{"formula": "tetragonal OScZnZr₂", "sg": "P4/mmm", "xc": "DFT (r2SCAN)", "small-sphere absorption in water over the 400–700 nm range [μm²/μm³]": 13, "small-sphere absorption in water over the 700–1350 nm range [μm²/μm³]": 6.0}
{"formula": "orthorhombic Cu₃SbSe₃", "sg": "P2₁2₁2₁", "expt.": "Cu3SbSe3 (Pnma): volume 20.70 Å³/atom (diffraction)", "xc": "r²SCAN+rVV10", "atomic volume [Å^3/atom]": 20.9}
{"formula": "monoclinic ordered Cd₀.₅Zn₀.₅Te", "sg": "Cm", "case": "In substitutional on Cd, Wyckoff 2a (0, 0, 0), at the chemical potential limit that most favors the defect", "xc": "r²SCAN+rVV10 with HSE06 band edges", "remark": "further charges may be stable", "defect formation energy at mid-gap [eV]": 0.23}
{"formula": "monoclinic B₄Fr₂GeO₉", "sg": "C2", "xc": "DFT (r2SCAN)", "r2SCAN band gap before spin-orbit correction [eV]": 4.73}